Computed values

Within r²SCAN, monoclinic Sr2Co2Si2C (C2/m) is found to have a formation enthalpy of -0.3 eV per atom.
Within r2SCAN with HSE06 band edges, a vacant O site in γ-calcium orthosilicate (site 8d at 0.16 0.56 0.3) (remark: further charges may be stable) is found to have a zero-phonon energy for hole capture at a centre of charge +1 of 3.23 eV, a lattice relaxation energy for hole capture by the +1 charge state of 2.78 eV, a mean energy of the phonons coupled to hole capture by a centre of charge +1 of 44 meV, a lower bound on the electron–phonon coupling strength (Huang–Rhys S) for hole capture at defect charge +1 of 63.5 and a ΔE_b (classical, nonradiative hole capture, q = +1) of 0.02 eV.
Within r2SCAN+rVV10, triclinic C4H11N9O8 (P-1) is found to have a cell volume per atom of 9 Å^3/atom. Experiment gives it a volume of 9.83 Å³/atom (173 K, diffraction).
YCu4Ag (F-43m) was studied in MS2, where its cell volume per atom equals 15 Å^3/atom.